{"formula": "Bi2OS2", "sg": "P4/nmm", "case": "+3% (001) biaxial strain, out-of-plane dimension fixed", "xc": "PET-MAD-S 1.6+D3(BJ) (machine-learned potential)", "minimum optical phonon frequency ω_min at the Γ point (imaginary modes negative) [cm^-1]": -79.34}
{"formula": "Hf3Ti", "sg": "Imm2", "xc": "r²SCAN", "Hf–Ti nearest-neighbor distance [Å]": 3.04, "Hf–Hf nearest-neighbor distance [Å]": 3.06}
{"formula": "BaZnAuGa2", "sg": "Imm2", "xc": "r2SCAN+SOC", "mean atomic volume [Å3/atom]": 22.3}
{"formula": "Li2CaNpCl8", "sg": "P-1", "xc": "r2SCAN+rVV10 shifted to the HSE06 gap", "n (λ = 589 nm, E at 42° to b)": 1.69, "refractive index at 589 nm at 19° to the c axis": 1.74, "refractive index for 589 nm light polarised at an angle of 36° to the a-axis": 1.75}
{"formula": "TiBr2", "sg": "P-3m1", "xc": "r2SCAN0", "calculated electronic band gap [eV]": 4.02}
{"formula": "L12 AgCu3", "sg": "Pm-3m", "case": "with the lattice vectors of PdCu3", "xc": "HSE06", "minimum optical phonon frequency ω_min at the Γ point (imaginary modes negative) [cm^-1]": 137.2}
{"formula": "ScMg4Pt5", "sg": "P4/mmm", "xc": "r²SCAN", "3d-projected electron count per Sc site in the occupied bands": 1.9, "normalized first moment of the occupied Sc 3d projected density of states about EF [eV]": -3.22, "5d-projected electron count per Pt site in the occupied bands": 9.3, "normalized first moment of the occupied Pt 5d projected density of states about EF [eV]": -3.44}
{"formula": "La3AgO6", "sg": "P2/m", "case": "Cl substitutional on O (Cl_O), 4o position, fractional coordinates 0.14, 0.25, 0.83", "xc": "HSE06", "(+/0) CTL above the VBM [eV]": 1.72, "(+/0) CTL below the CBM [eV]": 0.75, "(0/−) CTL above the VBM [eV]": 1.98, "(0/−) CTL below the CBM [eV]": 0.49}
{"formula": "Sc2Se3", "sg": "R-3m", "case": "nanosheet, 2 ML", "xc": "HSE06+D3", "VBM depth below vacuum [eV]": 6.97}
{"formula": "Fe3Co", "sg": "P4/nmm", "xc": "r²SCAN", "R at λ = 450 nm [%]": 51, "R at λ = 550 nm [%]": 53, "R at λ = 633 nm [%]": 54, "R at λ = 650 nm [%]": 55}
{"formula": "AgBi2PdO6", "sg": "R3", "xc": "r²SCAN", "saturation magnetic polarisation Js [T]": 0.079, "spin polarisation at the Fermi level [%]": 2}
{"formula": "Fd-3m TiW(110) [bcc (110)] on P42/mnm MgF2(110)", "xc": "r2SCAN+rVV10 with HSE06 band edges", "remark": "this method failed a lab check: a barrier's change between two metals on one substrate", "n-type Schottky barrier height [eV]": 2.50, "p-type Schottky barrier height [eV]": 7.13}
{"formula": "ZrFe4Sb", "sg": "F-43m", "xc": "r²SCAN", "imaginary part of the dielectric constant due to interband transitions at 0.5 eV": 34, "imaginary part of the dielectric constant due to interband transitions at 0.75 eV": 33, "imaginary part of the dielectric constant due to interband transitions at 1 eV": 42, "imaginary part of the dielectric constant due to interband transitions at 1.25 eV": 54, "imaginary part of the dielectric constant due to interband transitions at 1.5 eV": 41, "imaginary part of the dielectric constant due to interband transitions at 2 eV": 31}
{"formula": "Rh2O3(II)-type Fe2O3", "xc": "r2SCAN+U+rVV10", "magnetic moment [μB per atom]": 0.00, "experiment": "Fe2O3 (γ, Fd-3m): saturation moment per atom = 0.49 μB (approximate)"}
{"formula": "Ti4RhCu", "sg": "Cmmm", "xc": "r²SCAN", "Vzz at the Rh nucleus [×10²¹ V/m²]": -3.31, "EFG asymmetry (Rh)": 0.16, "Vzz at the Cu nucleus [×10²¹ V/m²]": -4.42, "EFG asymmetry (Cu)": 0.01, "unsigned quadrupole coupling constant (QCC) of Cu [MHz]": 23.5, "Cu NQR frequency ν_NQR (highest line) [MHz]": 11.7}
{"formula": "LaY2TaO7", "sg": "Cmcm", "xc": "r²SCAN", "hole Fröhlich coupling constant": 3.88, "stabilisation energy of the hole polaron [meV]": 288, "polaron effective mass mp* (holes) [m₀]": 5.3, "average longitudinal optical (LO) phonon energy [meV]": 70}
{"formula": "Ba6Sc2Al4O15", "sg": "P2/c", "case": "Ba vacancy, site 4g at 0.03 0.25 0.59", "xc": "HSE06", "remark": "further charges may be stable", "(0/2−) CTL above the VBM [eV]": 1.26, "(0/2−) CTL below the CBM [eV]": 4.11}
{"formula": "Ru3Pt2Ni", "sg": "Cm", "xc": "HSE03", "calculated electronic band gap [eV]": 0.00}
{"formula": "Ba2In3Bi4", "sg": "Cmce", "xc": "r2SCAN+rVV10", "mean atomic volume [Å3/atom]": 33.4}
{"formula": "RhPt8Al2(001) slab", "sg": "C2/m", "case": "slab thickness = 17.7 Å", "xc": "WC", "remark": "doubtful: it includes the strain energy of another functional's geometry", "surface energy per unit area [J/m^2]": 2.19}
{"formula": "PoO2", "sg": "Fm-3m", "xc": "SOGGA", "mean atomic volume [Å3/atom]": 13.3, "experiment": "volume = 15.33 Å³/atom (diffraction)"}
{"formula": "alpha-PbO", "sg": "P4/nmm", "xc": "r2SCAN+rVV10 and r2SCAN", "frequency of the most intense Raman mode [cm^-1]": 152, "area percentage of the strongest Raman peak": 71, "Raman scattering efficiency of the most intense mode [×10⁻⁹ per cm per sr]": 1600, "total Raman scattering efficiency S [×10⁻⁹ per cm per sr]": 2300, "isotropic average of the electronic dielectric tensor": 6.03}
{"formula": "tetragonal PbTiO3", "xc": "r²SCAN", "electron effective mass [m₀]": 1.00}
{"formula": "Gd2SbO2", "sg": "Cmce", "case": "temperature: 300", "xc": "Boltzmann equation in the hybrid HSE06", "mean relative phonon linewidth at 300 K (HSE06) [%]": 1.3, "ratio of coherences' conductivity κC to total lattice thermal conductivity at 300 K (Boltzmann equation, HSE06) [%]": 6.31}
{"formula": "Cs2NaTlSb2", "sg": "Ibam", "xc": "r2SCAN+rVV10", "mean atomic volume [Å3/atom]": 39.3}
{"formula": "AlTa2O6", "sg": "P42/mnm", "xc": "r²SCAN", "unsigned quadrupole coupling constant (QCC) of Ta [MHz]": 556, "Ta NQR frequency ν_NQR (highest line) [MHz]": 114}
{"formula": "orthorhombic CuGeO3", "case": "temperature: 300 K", "xc": "r2SCAN+rVV10", "phonon thermal conductivity [W/m·K]": 9.8, "lattice thermal conductivity κ_pure of isotopically pure material [W/m·K]": 10, "lattice thermal conductivity κL for 100 nm grains [W/m·K]": 7.6, "phonon thermal diffusivity Dph [mm²/s]": 3.8, "isochoric volumetric heat capacity [MJ/(m³ K)]": 2.59, "heat-capacity-weighted anharmonic linewidth-to-frequency ratio in percent": 1.9}
{"formula": "LiSn2As2", "sg": "R-3m", "xc": "rev-vdW-DF2", "heat of formation [eV/atom]": -0.28}
{"formula": "Bi2CuTiO6", "sg": "P2_1/c", "xc": "r²SCAN", "C44 [GPa]": 63.2, "C55 [GPa]": 44.8, "C66 [GPa]": 62.5, "C15 [GPa]": -11.5, "C25 [GPa]": -7.1, "C35 [GPa]": -0.5}
{"formula": "TiCr2Ni9", "sg": "P4/mmm", "xc": "r²SCAN", "C11 [GPa]": 274, "C12 [GPa]": 162, "C13 [GPa]": 165, "C33 [GPa]": 272, "C44 [GPa]": 144, "C66 [GPa]": 143}
{"formula": "C11H9NO4", "sg": "P2_1", "xc": "r2SCAN+rVV10", "E above hull [meV per atom]": 194, "E_coh [eV/atom]": 5.23, "mass per unit volume [g/cm^3]": 1.56}
{"formula": "MgHfPtZn", "sg": "P4/nmm", "xc": "HSE06", "calculated electronic band gap [eV]": 0.00}